Computed values

When monazite-type BiO4P in P21/c (at 300 K) is calculated with DFT (r2SCAN), the frequency at 50% cumulative lattice thermal conductivity for 100 nm grains is 80 cm^-1 and the frequency at 90% cumulative lattice thermal conductivity for 100 nm grains is 519 cm^-1.
We ran hybrid DFT (HSE06) on anatase O2Ti and found that its calculated band-gap energy is 3.71 eV. Experiment gives it a band gap of 3.2 eV (anatase).
We ran DFT (r2SCAN) on LaNO2Ti in P1 and found that its effective electron mass at 15° to the b* axis is 0.65 m_e and its conduction-band effective mass at 15° from the a axis is 0.72 m_e.
When Al9Co3Nd2 in Cmcm is calculated with DFT (r2SCAN), the ε2^inter(3 eV) is 20 and the ε2^inter(5 eV) is 11.
When F2O9Sr2Ti4 in C2/m is calculated with DFT (r2SCAN), the RMS atomic displacement (O, a axis, 298 K) is 0.093 Å, the rms displacement u_rms of O along [010] at T = 298 K is 0.093 Å, the O c-axis RMS displacement at 298 K is 0.097 Å, the RMS atomic displacement (F, a axis, 298 K) is 0.109 Å, the rms displacement u_rms of F along [010] at T = 298 K is 0.094 Å and the F c-axis RMS displacement at 298 K is 0.097 Å.
When Bi4SnTe4 in C2/m is calculated with DFT (r2SCAN), the ΔHf is -0.14 eV per atom.
When F5O7V4 in P1 is calculated with r²SCAN+U, the electron effective mass is 1.90 m_e.
When K3CuNi2F9 in C2/m is calculated with r²SCAN+U, the calculated minimum direct band gap is 2.17 eV.